{"compound": "CaNi4Ag", "space_group": "F-43m", "method": "r2SCAN meta-GGA", "formation energy relative to the convex hull [meV per atom]": 95, "cohesive energy [eV/atom]": 3.94, "Fermi-level density of states [per eV per atom]": 0.73, "band value of the electronic specific heat coefficient [mJ/(mol K²)]": 10.26, "mass per unit volume [g/cm³]": 7.62}
{"compound": "MgHfNi", "space_group": "P-62m", "method": "PBEsol+DMFT", "electronic specific heat coefficient C_el/T [mJ/(mol K²)]": 6.051}
{"compound": "CuNiP2Sr(100) slab", "space_group": "No. 119", "system": "6.0 Å film", "method": "PBEsol+DMFT", "electronic specific heat coefficient C_el/T [mJ/(mol K²)]": 9.000}
{"compound": "Ga7Pt2Sc", "space_group": "No. 139", "method": "r2SCAN meta-GGA", "formation energy relative to the convex hull [meV per atom]": 0.0, "cohesive energy [eV/atom]": 4.13, "Fermi-level density of states [per eV per atom]": 0.24, "band value of the electronic specific heat coefficient [mJ/(mol K²)]": 5.6, "mass per unit volume [g/cm³]": 8.88, "spin-orbit-corrected formation energy per atom [eV/atom]": -0.601}
{"compound": "GaIn2Mg6", "space_group": "No. 12", "method": "r2SCAN meta-GGA", "formation energy relative to the convex hull [meV per atom]": 83, "cohesive energy [eV/atom]": 2.05, "Fermi-level density of states [per eV per atom]": 0.39, "band value of the electronic specific heat coefficient [mJ/(mol K²)]": 8.28, "mass per unit volume [g/cm³]": 3.74}
{"compound": "AgCo2Ni5", "space_group": "No. 3", "method": "PBEsol+DMFT", "electronic specific heat coefficient C_el/T [mJ/(mol K²)]": 213.20}
{"compound": "Mg23SeY6", "space_group": "No. 225", "method": "r2SCAN meta-GGA", "formation energy relative to the convex hull [meV per atom]": 0.0, "cohesive energy [eV/atom]": 2.44, "Fermi-level density of states [per eV per atom]": 0.60, "band value of the electronic specific heat coefficient [mJ/(mol K²)]": 42.0, "mass per unit volume [g/cm³]": 2.68}
{"compound": "Fe4NaSb12", "space_group": "No. 1", "method": "PBEsol+DMFT at 600 K with a fixed double counting, paramagnetic", "band gap of the paramagnetic state from DMFT [eV]": 0.0, "DMFT quasiparticle mass enhancement m*/m_b": 1.93, "electronic specific heat coefficient γ per formula unit from dynamical mean-field theory [mJ/(mol K²)]": 70.6, "largest instantaneous local magnetic moment along one axis from DMFT [μB]": 2.15, "largest long-lived local moment along one axis in paramagnetic DMFT [μB]": 1.41, "experimental value": "Fe4NaSb12 (Im-3): band gap 0 eV (a metal, no gap), Sommerfeld coefficient 145 mJ/(mol K²) (below 14 K, from the heat capacity, on a polycrystal)"}